## 6H-Ba3YRu2O9
r2SCAN results
pressure derivative of the highest mode frequency: 8.4 cm-1/GPa
Grüneisen parameter γi of the highest-wavenumber mode: 1.38
lowest Grüneisen parameter among modes from 50 cm-1 upward: 0.42
elastic bulk modulus: 130 GPa

## LaVGe3 (P63/mmc)
r2SCAN results
pressure derivative of the highest mode frequency: 5.6 cm-1/GPa
Grüneisen parameter γi of the highest-wavenumber mode: 1.78
lowest Grüneisen parameter among modes from 50 cm-1 upward: 0.8
elastic bulk modulus: 88 GPa

## half-Heusler TiCoSb (F-43m)
r2SCAN results
pressure derivative of the highest mode frequency: 3.3 cm-1/GPa
Grüneisen parameter γi of the highest-wavenumber mode: 1.95
lowest Grüneisen parameter among modes from 50 cm-1 upward: 1.71
elastic bulk modulus: 154 GPa

## KAs4O6Cl (#191)
r2SCAN+rVV10 results
pressure derivative of the highest mode frequency: 9.2 cm-1/GPa
Grüneisen parameter γi of the highest-wavenumber mode: 0.41
lowest Grüneisen parameter among modes from 50 cm-1 upward: -2.1
elastic bulk modulus: 36 GPa

## CuPt-ordered GaAs0.5P0.5 (#160)
r2SCAN results
pressure derivative of the highest mode frequency: 5.5 cm-1/GPa
Grüneisen parameter γi of the highest-wavenumber mode: 1.22
lowest Grüneisen parameter among modes from 50 cm-1 upward: -0.9
elastic bulk modulus: 80 GPa

## Mo5Ge3 (#140)
r2SCAN results
pressure derivative of the highest mode frequency: 2.8 cm-1/GPa
Grüneisen parameter γi of the highest-wavenumber mode: 2.01
lowest Grüneisen parameter among modes from 50 cm-1 upward: 1.3
elastic bulk modulus: 230 GPa

## ThCr2Si2-type LaPd2As2
r2SCAN results
pressure derivative of the highest mode frequency: 5.5 cm-1/GPa
Grüneisen parameter γi of the highest-wavenumber mode: 2.67
lowest Grüneisen parameter among modes from 50 cm-1 upward: 2.13
elastic bulk modulus: 111 GPa

## Cd2TeS (I-42d)
r2SCAN+rVV10 results
pressure derivative of the highest mode frequency: 8.9 cm-1/GPa
Grüneisen parameter γi of the highest-wavenumber mode: 1.68
lowest Grüneisen parameter among modes from 50 cm-1 upward: -1.2
elastic bulk modulus: 52 GPa

## ZrVF6 (#225)
r2SCAN+U results
pressure derivative of the highest mode frequency: 9.1 cm-1/GPa
Grüneisen parameter γi of the highest-wavenumber mode: 1.18
lowest Grüneisen parameter among modes from 50 cm-1 upward: -0.9
elastic bulk modulus: 82 GPa

## Ir3Si4 (Pnma)
r2SCAN results
pressure derivative of the highest mode frequency: 2.5 cm-1/GPa
Grüneisen parameter γi of the highest-wavenumber mode: 1.10
lowest Grüneisen parameter among modes from 50 cm-1 upward: 1.1
elastic bulk modulus: 216 GPa

## Nb4Ni2N (#227)
r2SCAN results
pressure derivative of the highest mode frequency: 3.7 cm-1/GPa
Grüneisen parameter γi of the highest-wavenumber mode: 1.46
lowest Grüneisen parameter among modes from 50 cm-1 upward: -0.1
elastic bulk modulus: 232 GPa

## Heusler ScPd2In
r2SCAN results
pressure derivative of the highest mode frequency: 3.2 cm-1/GPa
Grüneisen parameter γi of the highest-wavenumber mode: 2.02
lowest Grüneisen parameter among modes from 50 cm-1 upward: 2.02
elastic bulk modulus: 132 GPa

## Sr3Ga3Ge2SbO14 (#150)
r2SCAN results
pressure derivative of the highest mode frequency: 5.1 cm-1/GPa
Grüneisen parameter γi of the highest-wavenumber mode: 0.65
lowest Grüneisen parameter among modes from 50 cm-1 upward: -0.7
elastic bulk modulus: 106 GPa

## CaSeO3 (#14)
r2SCAN results
pressure derivative of the highest mode frequency: 4.7 cm-1/GPa
Grüneisen parameter γi of the highest-wavenumber mode: 0.33
lowest Grüneisen parameter among modes from 50 cm-1 upward: 0.2
elastic bulk modulus: 59 GPa

## Cr3Rh (#223)
r2SCAN results
pressure derivative of the highest mode frequency: 2.6 cm-1/GPa
Grüneisen parameter γi of the highest-wavenumber mode: 1.13
lowest Grüneisen parameter among modes from 50 cm-1 upward: 1.07
elastic bulk modulus: 117 GPa

## MnAuSn (F-43m)
r2SCAN results
pressure derivative of the highest mode frequency: 4.0 cm-1/GPa
Grüneisen parameter γi of the highest-wavenumber mode: 2.30
lowest Grüneisen parameter among modes from 50 cm-1 upward: 2.0
elastic bulk modulus: 92 GPa

## Fe4CoB2P (I4/mcm)
r2SCAN results
pressure derivative of the highest mode frequency: 3.4 cm-1/GPa
Grüneisen parameter γi of the highest-wavenumber mode: 1.12
lowest Grüneisen parameter among modes from 50 cm-1 upward: 1.12
elastic bulk modulus: 206 GPa

## La4CuO7 (#12)
r2SCAN results
pressure derivative of the highest mode frequency: 4.3 cm-1/GPa
Grüneisen parameter γi of the highest-wavenumber mode: 1.01
lowest Grüneisen parameter among modes from 50 cm-1 upward: 0.89
elastic bulk modulus: 123 GPa

## Sr2SnO4 (#138)
r2SCAN results
pressure derivative of the highest mode frequency: 11.1 cm-1/GPa
Grüneisen parameter γi of the highest-wavenumber mode: 1.78
lowest Grüneisen parameter among modes from 50 cm-1 upward: -0.8
elastic bulk modulus: 122 GPa
experimental value: Sr2SnO4 (I4/mmm): bulk modulus 122 GPa (powder, synchrotron XRD in a diamond anvil cell)

## Y6Al2O (#225)
r2SCAN results
pressure derivative of the highest mode frequency: 11.1 cm-1/GPa
Grüneisen parameter γi of the highest-wavenumber mode: 2.03
lowest Grüneisen parameter among modes from 50 cm-1 upward: 0.6
elastic bulk modulus: 65 GPa

## Ti4TaN4 (I4/m)
r2SCAN results
pressure derivative of the highest mode frequency: 3.8 cm-1/GPa
Grüneisen parameter γi of the highest-wavenumber mode: 1.62
lowest Grüneisen parameter among modes from 50 cm-1 upward: 0.52
elastic bulk modulus: 268 GPa

## BaNb7O9 (#123)
r2SCAN results
pressure derivative of the highest mode frequency: 4.1 cm-1/GPa
Grüneisen parameter γi of the highest-wavenumber mode: 1.54
lowest Grüneisen parameter among modes from 50 cm-1 upward: -0.57
elastic bulk modulus: 213 GPa

## Ru2TiSi (Fm-3m)
r2SCAN results
pressure derivative of the highest mode frequency: 2.4 cm-1/GPa
Grüneisen parameter γi of the highest-wavenumber mode: 2.12
lowest Grüneisen parameter among modes from 50 cm-1 upward: 1.78
elastic bulk modulus: 266 GPa

## Ba2VO4 (P21/c)
r2SCAN+U results
pressure derivative of the highest mode frequency: 6.8 cm-1/GPa
Grüneisen parameter γi of the highest-wavenumber mode: 0.60
lowest Grüneisen parameter among modes from 50 cm-1 upward: -0.03
elastic bulk modulus: 67 GPa